First-principles data

MgCuNaSe2 (space group P2/c); DFT (r2SCAN); me* 0.36 m_0
L10 FeNi (space group P4/mmm); DFT (r2SCAN); site-resolved magnetic moment (Fe) 2.95 μ_B; site-resolved magnetic moment (Ni) 0.76 μ_B [measured: Fe0.5Ni0.5 (alloy, Fm-3m): ordered moment = 2.54 μB (single crystal, for Fe, 300 K, disordered, neutron scattering); FeNi (alloy, Fm-3m): ordered moment = 0.6 μB (for Ni, neutron diffuse scattering)]
pyrargyrite Ag3SbS3; r2SCAN + spin-orbit coupling (remark: The undoped crystal's own electrons and holes change the coefficient by 10 μV/K or more up to 10¹⁸ per cm³ at 900 K, and the second set's often at heavier doping and lower temperature too. Those values hang on the gap, and on giving electrons and holes the same relaxation time. r2SCAN usually makes a gap too narrow. HSE06 gives these bands a gap of 1.44 eV); intrinsic Seebeck coefficient along the a axis at 600 K 138 uV/K; intrinsic Seebeck coefficient along the a axis at 900 K 152 uV/K; undoped c-axis Seebeck coefficient at 600 K -396 uV/K; undoped c-axis Seebeck coefficient at 900 K -310 uV/K
ZnCsBP2O8 (space group P-1), at T = 300 K; DFT (r2SCAN); lattice heat conductivity 1.1 W/(m·K); isotopically pure κph 1.1 W/(m·K); constant-volume heat capacity 1.80 MJ/(m³ K)
V3Pb (space group Cmcm), on the lattice of Ti3Pb; DFT (r2SCAN); lowest optical phonon frequency at Γ (imaginary shown as negative) -104.2 cm⁻¹
YPt5Al (space group P4/mmm); DFT (r2SCAN); C11 257 GPa; C12 159 GPa; C13 143 GPa; C33 242 GPa; C44 73.2 GPa; C66 106 GPa
TaBiPb2O6 (space group R-3); hybrid DFT (HSE06); theoretical smallest direct gap 2.90 eV; theoretical band gap with SOC 2.56 eV; theoretical lowest direct bandgap including spin-orbit interaction 2.61 eV
ZrHf3N2 (space group P-3m1); DFT (r2SCAN); number of electrons outside the atoms per formula unit 0.40